Co2Si (Pnma) by revPBE+D3 → energy of formation -0.60 eV/atom; vs observed: formation enthalpy = -115 kJ/mol (298 K)
Rb₂SiSe₄ (C2/m, monoclinic) by r²SCAN+rVV10 → energy of formation -1.00 eV/atom
YPdAgAu (F4̄3m, cubic) by r2SCAN → energy of formation -0.62 eV/atom
MnGe2Cl6 (C2/m) by r²SCAN+U+rVV10 → energy of formation -1.10 eV/atom
Ba₂AlSnP (P2₁/m, monoclinic) by MS0 (remark: doubtful: it includes the strain energy of another functional's geometry) → energy of formation -0.86 eV/atom
MnCoIrSn (Pmmm, orthorhombic) by LDA → energy of formation 0.03 eV/atom
BaPdSb₂ (Cmcm, orthorhombic) by PBEsol → energy of formation -0.84 eV/atom
ordered Mg₀.₈Zn₀.₂O (C2/c, monoclinic) by r²SCAN+rVV10 → energy of formation -2.74 eV/atom
Sb2OSSe (C2/m) by SevenNet-0+D3(BJ) (machine-learned potential) → energy of formation -0.67 eV/atom
Li3NbO4 (I-43m) by r2SCAN → energy of formation -2.63 eV/atom
BaMg5Sn2 (Immm) by r2SCAN → energy of formation -0.34 eV/atom
SrZn₂O₃ (Immm, orthorhombic) by r2SCAN → energy of formation -2.06 eV/atom
KNa₂PtO₂ (Pnnm, orthorhombic) by r2SCAN → energy of formation -1.15 eV/atom
Zr₄Ta₄Ag₃Au (I4mm, tetragonal) by PBEsol → energy of formation -0.15 eV/atom
Zr6FeRh5 (Cmmm) by r2SCAN → energy of formation -0.69 eV/atom
TiMoN₂ (Pmmn, orthorhombic) by OFR2 (remark: doubtful: it includes the strain energy of another functional's geometry) → energy of formation -1.28 eV/atom
CrB-type ZrNi by LAK → energy of formation -0.37 eV/atom; vs observed: formation enthalpy = -101 kJ/mol, or -0.5234 eV/atom (298 K, direct synthesis calorimetry)
In₃AlP₂Sb₂ (Pmm2, orthorhombic) by optPBE-vdW → energy of formation -0.18 eV/atom
Cd₅Sn₃ (P4/mmm, tetragonal) by PBEsol → energy of formation 0.04 eV/atom
KBaBiPoO₆ (P2₁/m, monoclinic) by r2SCAN → energy of formation -1.64 eV/atom
Ca₂Au₆Al₃ (R3̄c, rhombohedral) by r2SCAN → energy of formation -0.68 eV/atom
Y₂PdZn (P4/mmm, tetragonal) by AM05 → energy of formation -0.60 eV/atom
AgGaS₀.₂Te₁.₈ (I4̄2d, tetragonal), random-alloy phase by r²SCAN+rVV10 → energy of formation -0.32 eV/atom
SrInNbO₅ (C2/c, monoclinic) by r2SCAN → energy of formation -2.66 eV/atom
Ba₂PtAl₂ (R3̄m, rhombohedral) by optB88-vdW → energy of formation -0.62 eV/atom
BeLi₂SnS₄ (I4̄, tetragonal) by optB88-vdW → energy of formation -1.14 eV/atom
SrCrGe (P4/nmm) by AM05 (remark: not the ground state; doubtful: it includes the strain energy of another functional's geometry) → energy of formation -0.10 eV/atom
Y2Mg15Zn2 (R-3m) by r2SCAN → energy of formation -0.01 eV/atom
MgCu₂Au (Pmmn, orthorhombic) by r2SCAN → energy of formation -0.21 eV/atom
YRu₂Ge₂B (P4/mmm, tetragonal) by r2SCAN → energy of formation -0.56 eV/atom
MoIr₂CuAl₄ (P4mm, tetragonal) by HSE06 (remark: doubtful: it includes the strain energy of another functional's geometry) → energy of formation -0.63 eV/atom
Sn₂Ge₃S₂Se₃ (R3m, rhombohedral) by MS0 (remark: doubtful: it includes the strain energy of another functional's geometry) → energy of formation -0.20 eV/atom